MgFe2O4 (spinel, Fd-3m, 56 atoms per cell, inverse spinel) by measurement -> unit cell volume 590.4 Å³, or 10.54 Å³ per atom
NaTbTe2 (alpha-NaFeO2 type, rhombohedral, R-3m, hexagonal axes, 12 atoms per cell, 300 K, synchrotron powder XRD) by measurement -> unit cell volume 378.3 Å³, or 31.52 Å³ per atom
GdAl3Pd2 (P6/mmm, 6 atoms per cell, diffraction) by measurement -> unit cell volume 105.6 Å³, or 17.60 Å³ per atom
VH2 (γ, fcc, Fm-3m, 12 atoms per cell) by measurement -> unit cell volume 77.85 Å³, or 6.49 Å³ per atom
BiF3 (P-43m, 16 atoms per cell, diffraction) by measurement -> unit cell volume 200.2 Å³, or 12.51 Å³ per atom
C9H7NO4 (P21, 42 atoms per cell, 130 K, diffraction) by measurement -> unit cell volume 417.4 Å³, or 9.94 Å³ per atom
MgCl2 (chloromagnesite, R-3m, hexagonal axes, 9 atoms per cell) by measurement -> unit cell volume 202.3 Å³, or 22.47 Å³ per atom
Mo3Os (A15, Pm-3n, Z = 2) by measurement -> unit cell volume 123 Å³, or 15.37 Å³ per atom
Li7Sn2 (Cmmm, 36 atoms per cell, diffraction) by measurement -> unit cell volume 642.4 Å³, or 17.84 Å³ per atom
KAuS2O8 (C2/c, 48 atoms per cell, diffraction) by measurement -> unit cell volume 665.7 Å³, or 13.87 Å³ per atom
SrCd2 (Imma, Z = 4, diffraction) by measurement -> unit cell volume 341.5 Å³, or 28.46 Å³ per atom
WSe2 (P63/mmc, Z = 2, diffraction) by measurement -> unit cell volume 120.9 Å³, or 20.15 Å³ per atom
LiMgBi (F-43m, 12 atoms per cell, 295 K, powder X-ray diffraction) by measurement -> unit cell volume 307.5 Å³, or 25.63 Å³ per atom
Ba7Ge39 (Cmc21, Z = 4, 295 K, diffraction) by measurement -> unit cell volume 4248 Å³, or 23.09 Å³ per atom
Sr (hcp, P63/mmc, 2 atoms per cell, 688 K) by measurement -> unit cell volume 114.5 Å³, or 57.24 Å³ per atom
CaAl2Si2H4O10 (Cmcm, 76 atoms per cell, diffraction) by measurement -> unit cell volume 676.6 Å³, or 8.90 Å³ per atom
UNi2 (C14, P63/mmc, Z = 4, X-ray diffraction) by measurement -> unit cell volume 176.2 Å³, or 14.69 Å³ per atom
C6H11O4N (C2, Z = 4, 292 K, diffraction) by measurement -> unit cell volume 784.8 Å³, or 8.92 Å³ per atom
CdH7C5NCl2O2 (P212121, 72 atoms per cell, 268 K, diffraction) by measurement -> unit cell volume 902.4 Å³, or 12.53 Å³ per atom
Ir2P (anti-fluorite, Fm-3m, 12 atoms per cell, 298 K) by measurement -> unit cell volume 170 Å³, or 14.17 Å³ per atom
Rb2LiCoF6 (12L elpasolite, Cs2NaCrF6 type, R-3m, hexagonal axes, Z = 6) by measurement -> unit cell volume 847.9 Å³, or 14.13 Å³ per atom
RuSi (CsCl type, Pm-3m, 2 atoms per cell) by measurement -> unit cell volume 24.62 Å³, or 12.31 Å³ per atom
Fe2O3 (R-3c, hexagonal axes, Z = 6, diffraction) by measurement -> unit cell volume 302.7 Å³, or 10.09 Å³ per atom
PuRu2 (C15 Cu2Mg type, Fd-3m, Z = 8) by measurement -> unit cell volume 417.5 Å³, or 17.40 Å³ per atom